Calculated properties

| compound | space group | system | functional | remark | result | measured |
|---|---|---|---|---|---|---|
| L12 AuCu3 | Pm-3m | (311) surface, 5.6 Å film | PET-OMAD-S (machine-learned potential) | - | surface energy σ 1.70 J/m2 | - |
| BaTiO3 | Amm2 | - | r2SCAN | - | EFG V_zz (Ba) 0.78 ×10²¹ V/m²; Ba-site field-gradient asymmetry parameter 0.67; magnitude of the Ba quadrupole coupling constant 4.44 MHz; highest zero-field quadrupole resonance frequency of the Ba nuclei 2.38 MHz; EFG V_zz (Ti) 1.51 ×10²¹ V/m²; Ti-site field-gradient asymmetry parameter 0.66 | BaTiO3 (P4mm): quadrupole coupling = 2.8 MHz (for Ba, for ¹³⁷Ba, at room temperature) |
| hafnium titanium lanthanum barium oxide glass (Ti/(Hf+Ti+La+Ba) = 0.22, La/(Hf+Ti+La+Ba) = 0.2, Ba/(Hf+Ti+La+Ba) = 0.1) | - | - | r2SCAN+rVV10 | a learned potential made the glass; this method failed its lab check; its conductivities tend to be low | AF thermal conductivity at 600 K 0.823 W m-1 K-1 | - |
| Al3Ni2Y | P6/mmm, hexagonal | - | r2SCAN | - | Drude plasma frequency in the a direction 3.6 eV; c-axis plasma frequency 4.7 eV | - |